Computed values

When chalcopyrite magnesium silicon arsenide is calculated with DD-RSH-CAM, the theoretical E_g is 1.84 eV. Experimentally, it has an optical gap of 1.83 eV (at an unstated temperature).
When GaZnMg₆ (Pm3̄, #200) is calculated with HSE06, the theoretical E_g is 0.00 eV.
We ran r2SCAN on ZrCs₂Br₅I (I4mm, #107) and found that its theoretical E_g is 2.64 eV.
When Lu₄Ba₃O₉ (R32, #155) is calculated with HSE06, the theoretical E_g is 4.70 eV. Experimentally, Lu4Ba3O9 (R3) has a band gap of 5.64 eV (powder, diffuse reflectance).
When BeZn2Se2Te (P3m1) (+0.75% biaxial strain in the (10-10) plane) is calculated with GLLB-SC, the theoretical E_g is 1.16 eV.
When Ag₂SrNa₂Sb₂ (R3̄m, #166) is calculated with r2SCAN+rVV10, the theoretical E_g is 0.16 eV.
We ran HISS+SOC on C26H10N4S4 (P-1) and found that its theoretical E_g is 1.01 eV.
We ran BLYP on RbCdSbCl6 (P312) (-1.2% biaxial strain in the (0001) plane) and found that its theoretical E_g is 3.58 eV.